Formula & Symmetry & Case & Functional & Remark & Result & experiment \\
\hline
Ba$_{3}$AgGa$_{4}$ & Pmmn, No. 59 & - & r²SCAN & - & d$_{NN}$(Ga–Ga) 2.65 Å; d$_{NN}$(Ag–Ga) 2.71 Å; d$_{NN}$(Ba–Ag) 3.22 Å & - \\
MnRuZnGa & F-43m, No. 216 & moments aligned in the same direction & BEEF-vdW & - & magnetic moment per atom 0.83 μB/atom & - \\
NbFeSn$_{2}$ & I4mm, No. 107 & - & r²SCAN & - & magnetic moment per atom 0.00 μB/atom & - \\
YPt$_{2}$/ZnTe(110) Schottky junction & - & - & r²SCAN & - & interface energy E$_{int}$ 0.32 J m⁻² & - \\
KSbS$_{2}$ & C2/c, No. 15 & - & r2SCAN+rVV10 and r2SCAN & - & α$_{e}$ 1.86; electron polaron stabilization energy 53 meV; effective mass of the electron polaron 0.75 m_0; Frohlich coupling strength for holes 2.22; hole-polaron binding energy E$_{b}$ 63 meV; h⁺ polaron eff. mass 1.2 m_0 & - \\
KNaTl$_{2}$I$_{4}$ & P2/m, No. 10 & - & r2SCAN+rVV10 & - & energy separation between the two highest valence bands 0.42 eV & - \\
alpha-CsPbCl$_{3}$ & - & - & r2SCAN+rVV10 & - & elastic modulus c$_{11}$ 63.1 GPa; elastic modulus c$_{12}$ 8.4 GPa; elastic modulus c$_{44}$ 5.4 GPa & C44 5.04 GPa (by ultrasound) \\
YSi$_{3}$N$_{5}$ & P2$_{1}$2$_{1}$2$_{1}$, No. 19 & vacancy on the N sublattice (VN), Wyck. 4a, frac. coords. 0.18 0.7 0.7 & r2SCAN with HSE06 band edges & further charges may be stable & trap level E$_{t}$ − E$_{v}$ (3+/+) 1.22 eV; trap depth E$_{c}$ − E$_{t}$ (3+/+) 3.92 eV; trap level E$_{t}$ − E$_{v}$ (+/−) 3.62 eV; trap depth E$_{c}$ − E$_{t}$ (+/−) 1.52 eV; trap level E$_{t}$ − E$_{v}$ (−/2−) 4.84 eV; trap depth E$_{c}$ − E$_{t}$ (−/2−) 0.31 eV & - \\
MgV4O10 & Pm & - & r2SCAN+U & - & elastic modulus c$_{44}$ 39.0 GPa; elastic modulus c$_{55}$ 31.1 GPa; elastic modulus c$_{66}$ 58.3 GPa; elastic modulus c$_{15}$ -20.9 GPa; elastic modulus c$_{25}$ -10.6 GPa; elastic modulus c$_{35}$ -8.8 GPa & - \\
Ba$_{3}$In$_{2}$O$_{6}$ & I4/mmm, No. 139 & - & r²SCAN & no self-trapped carrier was found & self-trapping energy of the electron polaron 0.00 eV & - \\
MgZnSnO$_{4}$ & Imma, No. 74 & - & the study of doping limits (r2SCAN, against HSE06's band edges) & - & n-type dopability limit below the conduction-band minimum (CBM) -0.29 eV; p-type doping limit relative to the valence band maximum 1.77 eV & - \\
Li$_{3}$Bi$_{2}$(BO$_{3}$)$_{3}$ & P2$_{1}$/c, No. 14 & - & r2SCANh & - & theoretical electronic band gap 4.65 eV & - \\
C2H12Cl4N4O2OsS2 & P-4 & - & r2SCAN+rVV10 & - & absolute local spin moment on Os including SOC 0.97 μ_B & - \\
SrHfSi3O9 & P-6c2 & hafnium-on-silicon antisite & r2SCAN with HSE06 band edges & - & no. of unpaired e⁻ (charge +1) 1; no. of unpaired e⁻ (charge 0) 0.00; no. of unpaired e⁻ (charge -1) 1; no. of unpaired e⁻ (charge -2) 0.00 & - \\
Mo$_{2}$Ni$_{6}$P$_{3}$ & Pmmn, No. 59 & - & r²SCAN & - & optical dielectric constant (real part, 633 nm) 1.6; Im(ε) at 633 nm 23 & - \\
SnV$_{2}$Br$_{6}$ & C2/m, No. 12 & - & HSE06 & - & theoretical direct band gap 3.20 eV; theoretical band-gap energy (incl. SOC) 2.99 eV & - \\